Computed values

Task: estimate the HSE06 result for Sr₂CN₂ClBr (Cm, No. 8).
Answer: lattice constant a 9.785 Å, cell parameter along the b axis 4.313 Å and length of lattice vector c 7.476 Å

Task: estimate the r2SCAN result for Al₂BP₃ (I-4m2, No. 119).
Answer: lattice constant a 3.609 Å, length of lattice vector c 16.01 Å, ρ_calc 2.512 g/cc, mean NN distance 2.208 Å, shortest Al–neighbor distance in the first coordination shell 2.314 Å and maximum first-shell bond length around aluminum 2.330 Å

Q: What does B3LYP give for Ag2GeS3 (Cmc21)?
A: The lattice constant a is 12.222 Å, the cell parameter along the b axis is 7.192 Å and the length of lattice vector c is 6.578 Å.
Experiment gives it a = 11.788, b = 7.075, c = 6.343 Å (300 K, synchrotron powder XRD, on the paper's own axes).

Task: estimate the r2SCAN result for ThCuPO (P4/nmm, No. 129).
Answer: lattice constant a 3.893 Å, length of lattice vector c 8.306 Å, ρ_calc 9.038 g/cc and mean NN distance 2.392 Å
In the lab, ThCuPO (P4/nmm) shows a = 3.894 Å.

Task: estimate the r2SCAN result for NiAg₂ (C2/m, No. 12) (at 16 GPa).
Answer: lattice constant a 9.173 Å, cell parameter along the b axis 2.734 Å, length of lattice vector c 7.038 Å, ρ_calc 11.19 g/cc, mean NN distance 2.491 Å and average Ag-site bond length (first coordination sphere) 2.738 Å

Task: estimate the r²SCAN+D3(BJ) result for a bromine-for-sulfur substitution (Br(S)) in 1T-TiS₂ (P-3m1, No. 164) (1 in 18).
Answer: lattice constant a 3.413 Å, length of lattice vector c 5.774 Å, average nearest-neighbor distance at the 3-coordinate dopant site 2.670 Å and relative change in volume per atom 1.928 %

Q: What does r2SCAN give for BaMgAu2Zn2 (C2/m)?
A: The lattice constant a is 7.838 Å, the cell parameter along the b axis is 4.525 Å and the length of lattice vector c is 7.611 Å.

Task: estimate the r2SCAN result for a germanium-for-tellurium substitution (Ge(Te)) in wurtzite CdTe (P6₃mc, No. 186) (12.5% Ge).
Answer: lattice constant a 4.563 Å, length of lattice vector c 7.624 Å, average nearest-neighbor distance at the 4-coordinate dopant site 2.651 Å and relative change in volume per atom -2.639 %

Task: estimate the BLYP result for 2-MnP4 (P-1).
Answer: lattice constant a 5.216 Å, cell parameter along the b axis 5.964 Å, length of lattice vector c 5.979 Å, interaxial angle alpha 107.02 deg, lattice angle β 115.79 deg and unit-cell parameter γ 93.54 deg
In the lab, MnP4 (P-1) shows a = 5.861, b = 5.104, c = 5.836 Å (diffraction, on the paper's own axes).

Q: What does r2SCAN give for Na substituting for Au in A15 Ta3Au (Pm-3n) (1 in 8)?
A: The lattice constant a is 5.216 Å, the average nearest-neighbor distance at the 12-coordinate dopant site is 2.908 Å and the relative change in volume per atom is 0.317 %.

Task: estimate the r2SCAN result for Ag substituting for Zn (next to 4 Te) in Zn3STe2 (C222) (1 in 12).
Answer: lattice constant a 4.197 Å, cell parameter along the b axis 6.996 Å, length of lattice vector c 9.490 Å, average nearest-neighbor distance at the 4-coordinate dopant site 2.734 Å and relative change in volume per atom 0.609 %

Q: What does r2SCAN give for Hf₂CrPt (P4/mmm, No. 123)?
A: The lattice constant a is 3.285 Å, the length of lattice vector c is 6.403 Å, the ρ_calc is 14.52 g/cc and the mean NN distance is 2.807 Å.